Benchmark for pyrite-type PtSb2 (Pa-3)

### Band gap
| source | value | notes |
|---|---|---|
| experiment | 0.11 eV | pyrite, little temperature dependence up to room temperature |
| experiment | 0.1 eV | indirect, approximate, optical absorption |
| r2SCAN meta-GGA | 0.00 eV | calculated |
| rVV10 | 0.00 eV | calculated |
| DFT-LDA | 0.00 eV | calculated |
| DFT (PBEsol) | 0.00 eV | calculated |
| revPBE+D3 | 0.00 eV | calculated |
| DFT (PBE) | 0.00 eV | calculated |
| mTASK, on the r2SCAN structure | 0.00 eV | calculated |
| HSE06 with spin-orbit coupling | 0.10 eV | calculated |
| BEEF-vdW | 0.00 eV | calculated |
| revPBE | 0.00 eV | calculated |
| PBE0 | 0.60 eV | calculated |
| HSE06 hybrid DFT | 0.07 eV | calculated |
| r2SCAN+rVV10, corrected for spin-orbit coupling | 0.05 eV | calculated |
| r2SCAN, corrected for spin-orbit coupling | 0.00 eV | calculated |

### Formation energy
| source | value | notes |
|---|---|---|
| experiment | -161 kJ/mol, or -0.556 eV per atom | formation enthalpy, at 298 K, by direct synthesis calorimetry |
| r2SCAN meta-GGA | -0.53 eV/atom | calculated |
| DFT (PBE) | -0.465 eV/atom | calculated |
| HSE06 hybrid DFT | -0.614 eV/atom | calculated |
| revPBE+D3 | -0.49 eV/atom | calculated |
| HSEsol | -0.638 eV/atom | calculated |
| DFT (PBEsol) | -0.497 eV/atom | calculated |
| SCAN | -0.625 eV/atom | calculated |
| revPBE | -0.453 eV/atom | calculated |
| r2SCAN+D4 | -0.538 eV/atom | calculated |
| HSE06, corrected for spin-orbit coupling | -0.601 eV/atom | calculated |
| DFT-LDA | -0.506 eV/atom | calculated |
| r2SCAN+rVV10 | -0.53 eV/atom | calculated |
| PET-MAD-S 1.6 (machine-learned potential) | -0.524 eV/atom | calculated |
| MACE-MPA-0 (machine-learned potential) | -0.471 eV/atom | calculated |

### Volume
| source | value | notes |
|---|---|---|
| experiment | 22.28 Å³/atom | diffraction |
| DFT (PBEsol) | 22.46 Å³/atom | calculated |
| B3LYP | 23.94 Å³/atom | calculated |
| HSE06 hybrid DFT | 22.51 Å³/atom | calculated |
| PBE0 | 22.48 Å³/atom | calculated |
| PBE+D3 | 22.61 Å³/atom | calculated |
| OFR2 | 22.52 Å³/atom | calculated |
| vdW-DF3-opt2 | 23.1 Å³/atom | calculated |
| r2SCAN meta-GGA | 22.92 Å³/atom | calculated |
| DFT (PBE) | 23.45 Å³/atom | calculated |
| RPBE | 23.93 Å³/atom | calculated |
| DFT-LDA | 22.07 Å³/atom | calculated |
| r2SCAN+D4 | 22.69 Å³/atom | calculated |
| rVV10 | 24.38 Å³/atom | calculated |
| HSEsol | 21.99 Å³/atom | calculated |

### Highest zone-center phonon (calculated without LO-TO splitting)
| source | value | notes |
|---|---|---|
| experiment | 202 cm⁻¹ | single crystal, 295 K, far-infrared reflectivity |
| SevenNet-0 (machine-learned potential) | 161.4 cm⁻¹ | calculated |
| DFT (PBE) | 186.4 cm⁻¹ | calculated |
| MACE-MPA-0 (machine-learned potential) | 176.8 cm⁻¹ | calculated |
| vdW-DF2 | 168.6 cm⁻¹ | calculated |
| PET-OMAD-S (machine-learned potential) | 188.6 cm⁻¹ | calculated |
| PET-MAD-S 1.6 (machine-learned potential) | 196.6 cm⁻¹ | calculated |
| DFT (PBEsol) | 193.5 cm⁻¹ | calculated |
| r2SCAN meta-GGA | 200.4 cm⁻¹ | calculated |
| DFT-LDA | 197.3 cm⁻¹ | calculated |

### Direct gap
| source | value | notes |
|---|---|---|
| experiment | 0.4 eV | smallest direct gap |
| HSE06, on the r2SCAN structure | 0.31 eV | calculated |
| HSE06+D3 | 0.40 eV | calculated |
| r2SCAN0 | 1.00 eV | calculated |
| LAK, on the r2SCAN structure | 0.29 eV | calculated |
| HSE06 with spin-orbit coupling, on the r2SCAN structure | 0.35 eV | calculated |
| HSEsol | 0.36 eV | calculated |
| HSE06, corrected for spin-orbit coupling | 0.38 eV | calculated |
| HISS, on the r2SCAN structure | 0.43 eV | calculated |
| PBE0 | 0.85 eV | calculated |
| HSE06 hybrid DFT | 0.32 eV | calculated |
| r2SCANh | 0.49 eV | calculated |

### C44
| source | value | notes |
|---|---|---|
| experiment | 59 GPa | pyrite, single crystal, 298 K, ultrasonic pulse-echo |
| DFT (PBE) | 44.3 GPa | calculated |
| BLYP | 35.5 GPa | calculated |
| HSE06 hybrid DFT | 60.8 GPa | calculated |
| rVV10 | 39.5 GPa | calculated |
| RPBE | 41.5 GPa | calculated |
| MACE-MPA-0 (machine-learned potential) | 40.14 GPa | calculated |
| r2SCANh | 62.3 GPa | calculated |
| DFT (PBEsol) | 49.42 GPa | calculated |
| PBE0 | 67.2 GPa | calculated |
| DFT-LDA | 53.4 GPa | calculated |
| r2SCAN meta-GGA | 57.14 GPa | calculated |
| AM05 | 49.9 GPa | calculated |
| r2SCAN+rVV10 | 59.2 GPa | calculated |
| PET-OMAD-S (machine-learned potential) | 47.19 GPa | calculated |